Simulation summary

CoNi5Rh2 (Pbam); r2SCAN meta-GGA; volume per atom 12 A^3/atom
AgBaScSeTe2 (Cmcm); r2SCAN+rVV10; volume per atom 28 A^3/atom
Cs2I6Po (I4/m); r2SCAN meta-GGA; volume per atom 48 A^3/atom; vs lab value: Cs2I6Po (Fm-3m): volume = 45.52 Å³/atom (diffraction)
Cu2NiO5Si (C2/m); r2SCAN+U; volume per atom 11 A^3/atom
AsCdSb (I2_12_12_1); r2SCAN+rVV10; volume per atom 28 A^3/atom
AlBMn (Cmmm); HSE06 hybrid DFT; volume per atom 11 A^3/atom
Sb3SrZn (C2/m); r2SCAN+rVV10; volume per atom 29 A^3/atom
Al2Cu2NiPtTa2 (P-4m2); rVV10; volume per atom 15 A^3/atom
In9SnTe6 (I4/m); r2SCAN+rVV10; volume per atom 30 A^3/atom
MgCr2ZrTe5 (P21/m); r2SCAN+rVV10; volume per atom 26 A^3/atom
F8GaIn5 (I-4); r2SCAN meta-GGA; volume per atom 20 A^3/atom
Pb3SeSnTe3 (P4/mmm), +2% biaxial strain in the (001) plane; r2SCAN meta-GGA; volume per atom 34 A^3/atom